DFT results

When KNaSn4 [F-43m, No. 216] is calculated with r2SCAN, the volume is 30.1 Å³ per atom.

We ran a learned potential, harmonic, on a structure that the potential relaxed and DFT didn't on CsTc2As2 [I4/mmm, No. 139] and found that its lowest optical phonon at Γ (negative if imaginary) by a learned potential is 71 cm⁻¹, its highest phonon at Γ without the LO shift by a learned potential is 305 cm⁻¹, its lowest phonon among the waves that double the cell (negative if imaginary) by a learned potential is 40 cm⁻¹, its most imaginary phonon (negative, or 0 if there is none) by a learned potential is 0 cm⁻¹, its top of the phonon spectrum by a learned potential is 305 cm⁻¹ and its mean phonon frequency by a learned potential is 155 cm⁻¹.

When Hg3UO6 [R-3, No. 148] is calculated with r²SCAN+rVV10, the net magnetic moment is 0.00 μB per atom.

When GaAlN2 [P3m1, No. 156] (+2.4% biaxial strain in the (0001) plane) is calculated with PET-OMat-S (machine-learned potential), the energy relative to the unstrained cell is 16.25 meV/atom and the mean in-plane stress, positive in tension is 9.307 GPa.

When a neutral N interstitial in β-Si3N4 [P63/m] (28-atom cell, Si-rich) is calculated with SCAN (remark: doubtful: it includes the strain energy of another functional's geometry), the formation energy is 7.72 eV.

When CsIO3 [Pmn21, No. 31] (carriers: both) is calculated with a calculation of masses (PBEsol's bands fitted to HSE06's, with spin-orbit coupling), the complexity factor of the holes in HSE06 is 1, the assured complexity factor of the holes in HSE06 is 1 and the least vertical distance from the holes' band to the next, near its edge, in HSE06 is 0.86 eV.

When ZrHgGeTe [P4/nmm, No. 129] is calculated with r2SCAN, the net magnetic moment is 0.00 μB per atom.

We ran r²SCAN+U on MnO2 [Cmcm, No. 63] and found that its volume is 10.2 Å³ per atom. Experimentally, MnO2 (P42/mnm) has a volume of 9.21 Å³/atom (diffraction).

When ilmenite NaBiO3 [R-3, No. 148] is calculated with r2SCAN, the Fröhlich coupling α of the electrons is 1.45, the binding of the electrons' large polaron is 83.4 meV, the mean energy of the longitudinal polar phonons is 57 meV, the electronic permittivity behind the polarons is 4.01 and the static permittivity behind the polarons is 9.6.

We ran r²SCAN0 on HfZrTi2O8 [Pm] (remark: doubtful: it includes the strain energy of another functional's geometry) and found that its energy of mixing from ZrTiO4 and HfTiO4 in the Pmc21 structure is 0.099 meV/atom.

When SiC [P3m1, No. 156] is calculated with PET-OMAD-S (machine-learned potential), the bulk modulus is 200 GPa. In experiments on SiC (phase not stated), the bulk modulus is 220 GPa (approximate).

When BN [P63/mmc, No. 194] is calculated with PBE+rVV10L, the volume is 5.4 Å³ per atom. Experimentally, BN (F-43m) has a volume of 5.91 Å³/atom (diffraction).

We ran MACE-MPA-0 (machine-learned potential) on D022 VAl3 [I4/mmm] (+3% biaxial strain in the (001) plane) and found that its volume is 14.9 Å³ per atom.

When BaMo2O5(SeO3)2 [Cmc21, No. 36] is calculated with an optimally tuned hybrid with spin-orbit coupling, the computed band gap is 4.78 eV.

We ran r2SCAN on LaZnGe [P-6m2, No. 187] and found that its volume is 23.2 Å³ per atom.

When a sheet of ZrNCl [R-3m] (3 layers) is calculated with PBE+D3(BJ), the cleavage energy is 0.29 J/m².

When WOCl4 [I4, No. 79] is calculated with G₀W₀@r²SCAN, the least direct gap by G0W0 from r2SCAN is 3.72 eV and the excess of the least direct gap over the band gap by G0W0 from r2SCAN is 0.10 eV.

When Hf2ZrNbN4 [I-4m2, No. 119] is calculated with PBEsol, the lowest optical phonon at the zone centre (negative if imaginary) is 128.7 cm⁻¹, the resistivity from phonons at 300 K (in the basal plane) is 26.61 μΩ cm, the resistivity from phonons at 300 K (along c) is 34.38 μΩ cm, the electron-phonon coupling constant λ is 1.493 and the electrons' mean free path at 300 K is 2.693 nm.

When CsLiSn2O3 [R-3c, No. 167] is calculated with r²SCAN+rVV10, the density-of-states mass of the electrons is 1.31 mₑ, the electron mass in the lightest direction is 0.55 mₑ, the electron mass in the heaviest direction is 0.59 mₑ, the electrons' distance to the next band at their edge is 1.06 eV, the density-of-states mass of the holes is 0.47 mₑ and the hole mass in the lightest direction is 0.44 mₑ.

When Ba2LuBiO6 [Fm-3m, No. 225] is calculated with r²SCANh, the net magnetic moment is 0.00 μB per atom.

We ran r2SCAN on KURuO6 [F-43m] and found that its magnetisation is 0.00 T and its lead of parallel spins over the best other order is -92.1 meV per magnetic atom.

We ran PBEsol on Nb4MnC2S4 [P2/m, No. 10] (+1% uniaxial strain along [100]) and found that its lattice constant a is 5.703 Å, its lattice constant b is 3.253 Å, its lattice constant c is 8.481 Å, its density is 6.267 g/cm³, its mean distance to the nearest neighbour is 2.242 Å and its shortest distance from C to its first shell of neighbours is 2.186 Å.

We ran r2SCAN on Fe8Co7Rh3 [P4/mbm, No. 127] and found that its volume is 12.0 Å³ per atom.

We ran RPBE on Cu3Ir [Pm-3m] (remark: doubtful: it includes the strain energy of another functional's geometry) and found that its energy of mixing from Ir and Cu in the Fm-3m structure is 124.9 meV/atom.